| formula | symmetry | case | method | result | experimental value |
|---|---|---|---|---|---|
| ScAgAlSn | Pmmm | - | r2SCAN | convex hull distance ΔE_hull 59 meV atom⁻¹; cohesive energy E_c 3.79 eV atom⁻¹; DOS at E_F 0.31 per eV per atom; γ_band 2.88 mJ/(mol K²); D_calc 6.39 g cm⁻³; formation energy per atom including spin-orbit coupling -0.354 eV atom⁻¹ | - |
| Nb2PtSe2S4 | C2/m | - | r²SCAN+rVV10 | isochoric heat capacity C_V at T = 50 K 45.9 J/(mol K); isochoric heat capacity C_V at T = 100 K 109.8 J/(mol K); isochoric heat capacity C_V at T = 200 K 178.2 J/(mol K); isochoric heat capacity C_V at T = 298 K 200.7 J/(mol K); isochoric heat capacity C_V at T = 600 K 217.8 J/(mol K); isochoric heat capacity C_V at T = 1000 K 222.3 J/(mol K) | - |
| CuWS4 | P2/c | at 4 GPa | PBEsol+DMFT | Sommerfeld coefficient γ 7.626 mJ/(mol K²) | - |
| NbVW2 | Fm-3m | - | PBEsol | lowest optical phonon frequency at Γ (imaginary shown as negative) 156.6 1/cm; coefficient of linear expansion at 300 K averaged over the three principal axes 5.711 ×10⁻⁶ K⁻¹; thermodynamic Grüneisen parameter γ_th at 300 K 1.709; Cp (300 K) 95.44 J/(mol K); entropy at 298.15 K 121.48 J/(mol K) | - |
| CaYMo2O8 | I-4 | - | r²SCAN+U | isochoric heat capacity C_V at T = 50 K 36 J/(mol K); isochoric heat capacity C_V at T = 100 K 102 J/(mol K); isochoric heat capacity C_V at T = 200 K 184 J/(mol K); isochoric heat capacity C_V at T = 298 K 227 J/(mol K); isochoric heat capacity C_V at T = 600 K 275 J/(mol K); isochoric heat capacity C_V at T = 1000 K 290 J/(mol K) | - |
| FeRuIr6 | P4/mmm | - | r2SCAN | convex hull distance ΔE_hull 0.0 meV atom⁻¹; cohesive energy E_c 6.80 eV atom⁻¹; DOS at E_F 0.69 per eV per atom; γ_band 12.96 mJ/(mol K²); D_calc 19.53 g cm⁻³; formation energy per atom including spin-orbit coupling -0.087 eV atom⁻¹ | - |
| LuCoC2 | Amm2 | - | PBEsol+DMFT | Sommerfeld coefficient γ 5.116 mJ/(mol K²) | Sommerfeld coefficient = 5.92 mJ/(mol K²) (from 1.7 to 7.7 K, from the heat capacity, on a single crystal) |
| ZrIr4Zn2Ga | P4/mmm | - | r2SCAN | convex hull distance ΔE_hull 10 meV atom⁻¹; cohesive energy E_c 5.59 eV atom⁻¹; DOS at E_F 0.18 per eV per atom; γ_band 3.36 mJ/(mol K²); D_calc 15.08 g cm⁻³; formation energy per atom including spin-orbit coupling -0.566 eV atom⁻¹ | - |